Simulation summary

- Pd2ScLaSi2 in #164: r2SCAN meta-GGA C11 223 GPa, C12 88.7 GPa, C13 64.6 GPa, C33 161 GPa, C44 48.4 GPa, C14 11.5 GPa
- C2H7N3O3 in Pna21: r2SCAN+rVV10 C11 40.4 GPa, C12 14.3 GPa, C13 35.3 GPa, C22 24.9 GPa, C23 19.0 GPa, C33 76.0 GPa
- Ti2ScO5 in #9: r2SCAN+U and HSE06 C46 3.0 GPa
- Al4Au3Ca2Si2 in #65: r2SCAN meta-GGA C44 45.1 GPa, C55 43.5 GPa, C66 57.0 GPa
- cubic PtK2Br6 in #225: r2SCAN+rVV10 C11 28.7 GPa, C12 15.6 GPa, C44 12.6 GPa [experiment: C11 21.6 GPa (Brillouin scattering / ultrasonics), C12 12 GPa (Brillouin scattering / ultrasonics), C44 8.5 GPa (Brillouin scattering / ultrasonics)]
- IrCs3H6 in #225: r2SCAN meta-GGA C11 44.0 GPa, C12 13.3 GPa, C44 11.4 GPa
- Al3Ag2Y in #191: r2SCAN meta-GGA C11 176 GPa, C12 53.3 GPa, C13 58.6 GPa, C33 197 GPa, C44 61.9 GPa
- Cr2PO4I in #14: r2SCAN+U C46 -7.6 GPa
- Ir3Mo2Mg in #123: r2SCAN meta-GGA C11 506 GPa, C12 83.9 GPa, C13 171 GPa, C33 312 GPa, C44 166 GPa, C66 98.7 GPa
- AsSeI in #14: r2SCAN+rVV10 C44 17.6 GPa, C55 7.4 GPa, C66 5.5 GPa, C15 2.8 GPa, C25 -0.8 GPa, C35 5.5 GPa
- Ga3Ba3Si in #44: r2SCAN meta-GGA C44 20.1 GPa, C55 14.5 GPa, C66 26.9 GPa
- RhCo2Hf3 in #123: r2SCAN meta-GGA C11 249 GPa, C12 131 GPa, C13 111 GPa, C33 276 GPa, C44 73.9 GPa, C66 75.0 GPa
- Tb2NiMnO6 in P21/c: r2SCAN+U C11 298 GPa, C12 156 GPa, C13 128 GPa, C22 292 GPa, C23 140 GPa, C33 325 GPa
- Zn2K2Si8O19 in #5: r2SCAN meta-GGA C46 4.9 GPa
- Ta9Pt2S6 in #189: r2SCAN meta-GGA C11 198 GPa, C12 119 GPa, C13 104 GPa, C33 228 GPa, C44 69.0 GPa
- Na2B2Se7 in #15: r2SCAN meta-GGA C11 47.8 GPa, C12 11.4 GPa, C13 19.4 GPa, C22 30.5 GPa, C23 11.2 GPa, C33 39.4 GPa